{"compound": "ZrPt3Al2", "space_group": "P63/mmc", "method": "r2SCAN meta-GGA", "L*": 70, "a* value": 1, "b* (CIELAB color)": 2, "C*": 2}
{"compound": "monoclinic vaterite (calcium carbonate)", "space_group": "C2/c", "method": "an estimate of Ce³⁺'s light (PBEsol ΔSCF and a learned potential's force constants, scaled to measurement)", "predicted energy of the 5d–4f luminescence of Ce³⁺ [eV]": 3.30}
{"compound": "triclinic SnIrMg4", "space_group": "P-1", "method": "r2SCAN meta-GGA", "elastic modulus c11 [GPa]": 83.8, "elastic modulus c12 [GPa]": 25.3, "elastic modulus c13 [GPa]": 24.0, "elastic modulus c22 [GPa]": 57.7, "elastic modulus c23 [GPa]": 34.0, "elastic modulus c33 [GPa]": 82.7}
{"compound": "I4/mmm bismuth oxyselenide (103) covered by Pnma antimony selenide (101)", "method": "r²SCAN+rVV10", "work per unit area to separate the interface into two free surfaces [J m⁻²]": 0.49, "shortest nearest-neighbour distance across the interface [Å]": 2.70, "interface dipole Δ [eV]": 0.56}
{"compound": "rhombohedral SnEr3K3S8", "space_group": "R-3m", "method": "r²SCAN+rVV10", "remark": "4f levels left out", "ΔE_hull [meV per atom]": 22, "ρ_calc [g cm⁻³]": 4.22, "energy of formation including the spin-orbit interaction [eV atom⁻¹]": -1.843}
{"compound": "Pd(111) on PtCoO2(01−12) (delafossite structure)", "method": "r²SCAN+rVV10", "reversible work per unit area to separate the interface into two free surfaces [J m⁻²]": 2.33, "min(W_sep, 2γ_metal) [J m⁻²]": 2.33, "Young's contact angle [°]": 77, "vertical distance across the interface [Å]": 1.91}
{"compound": "melt-quenched amorphous Hf33.33O66.67 (at.%)", "system": "H atom occupying an O site (H_O)", "method": "HSE06 hybrid DFT", "remark": "this method failed its lab check; a learned potential made the glass; the carrier often lies away from the defect", "standard deviation of the thermodynamic transition level ε(+1/-1) with respect to the VBM, over sites [eV]": 0.10}
{"compound": "Hf2ZrCo9", "space_group": "R-3m", "method": "r2SCAN meta-GGA", "density of states at the Fermi level with spin-orbit coupling [per eV per atom]": 1.03, "cohesive energy with SOC [eV atom⁻¹]": 5.14}
{"compound": "orthorhombic sodium triniobate", "space_group": "Ibam", "system": "n-type conduction", "method": "r²SCAN with spin–orbit coupling", "Seebeck coefficient α for a doping density of 1e+18/cm³ at 300 K [μV/K]": -607, "Seebeck coefficient α for a doping density of 1e+19/cm³ at 300 K [μV/K]": -409, "Seebeck coefficient α for a doping density of 1e+20/cm³ at 300 K [μV/K]": -213, "Seebeck coefficient α for a doping density of 1e+21/cm³ at 300 K [μV/K]": -60}
{"compound": "CoPt", "space_group": "P4/nmm", "method": "r2SCAN meta-GGA", "L*": 87, "a* value": 0.00, "b* (CIELAB color)": 5, "C*": 5}
{"compound": "monoclinic Al2WTa", "space_group": "Pm", "method": "r2SCAN meta-GGA", "bulk modulus K [GPa]": 184}
{"compound": "I-42d copper aluminum ditelluride (001) covered by I-4m2 KGa3(112)", "method": "r²SCAN+rVV10", "work per unit area to separate the interface into two free surfaces [J m⁻²]": 0.853, "shortest nearest-neighbour distance across the interface [Å]": 2.49, "interface dipole Δ [eV]": -1.98}